First-principles data

[GGA-PBE] fluorite-type TiH2, at a pressure of 6 GPa (remark: without LO-TO splitting): highest Γ-point phonon frequency = 1338 1/cm
[PET-OMat-S (machine-learned potential)] MoP (P-6m2), +3% isotropic strain within the (10-10) plane (remark: without LO-TO splitting): highest Γ-point phonon frequency = 375 1/cm [observed: unstrained MoP (P-6m2): highest zone-centre phonon = 409 cm⁻¹ (single crystal, Raman at room temperature)]
[non-SCC DFTB (tight binding)] w-BN (P63mc) (remark: without LO-TO splitting): highest Γ-point phonon frequency = 962 1/cm [observed: BN (hexagonal, AA' stacking, P63/mmc): highest zone-centre phonon = 1366 cm⁻¹ (Raman spectroscopy)]
[HSE] A-type Y2O3 (P-3m1) (remark: without LO-TO splitting): highest Γ-point phonon frequency = 504 1/cm [observed: Y2O3 (Ia-3): highest zone-centre phonon = 592 cm⁻¹ (powder, Raman)]
[PET-OMAD-S (machine-learned potential)] NaCl-type ScSb, at a pressure of 1.5 GPa (remark: without LO-TO splitting): highest Γ-point phonon frequency = 223 1/cm
[LDA] rock salt PbTe (Fm-3m), at a pressure of 3 GPa (remark: without LO-TO splitting): highest Γ-point phonon frequency = 66 1/cm [observed: PbTe (Fm-3m) at ambient pressure: highest zone-centre phonon = 31.69 cm⁻¹ (300 K, zone-centre TO phonon)]
[GGA-PBEsol] 2H-ZnS, +1.6% isotropic strain within the (0001) plane (remark: without LO-TO splitting): highest Γ-point phonon frequency = 334 1/cm [observed: unstrained ZnS (F-43m): highest zone-centre phonon = 276.9 cm⁻¹ (inelastic neutron scattering at room temperature)]
[SevenNet-0 (machine-learned potential)] L12 Ni3Ge (remark: without LO-TO splitting): highest Γ-point phonon frequency = 229 1/cm
[GGA-PBE] α-GeTe (R3m), -2% isotropic strain within the (0001) plane (remark: without LO-TO splitting): highest Γ-point phonon frequency = 147 1/cm [observed: unstrained GeTe (rhombohedral, R3m): highest zone-centre phonon = 123 cm⁻¹ (A1 mode, Raman)]
[r2SCAN+rVV10] Li3Sn2Cl7 (P1) (remark: without LO-TO splitting): highest Γ-point phonon frequency = 379 1/cm
[GGA-PBEsol] rock salt NaF (remark: without LO-TO splitting): highest Γ-point phonon frequency = 244 1/cm [observed: highest zone-centre phonon = 250.5 cm⁻¹]
[GGA-PBEsol] antifluorite Li2O, -3% isotropic strain within the (001) plane (remark: without LO-TO splitting): highest Γ-point phonon frequency = 588 1/cm [observed: unstrained Li2O (antifluorite, Fm-3m): highest zone-centre phonon = 520 cm⁻¹ (powder, Raman spectroscopy)]
[GGA-PBEsol] TiMoN2 (P63/mmc) (remark: without LO-TO splitting): highest Γ-point phonon frequency = 625 1/cm
[GGA-PBEsol] Ga2Al2P3As (P3m1) (remark: without LO-TO splitting): highest Γ-point phonon frequency = 439 1/cm
[PET-OMAD-S (machine-learned potential)] MoZrTiN3 (I4mm) (remark: without LO-TO splitting): highest Γ-point phonon frequency = 594 1/cm
[PET-OMAD-S (machine-learned potential)] Li2AuSn (F-43m) (remark: without LO-TO splitting): highest Γ-point phonon frequency = 344 1/cm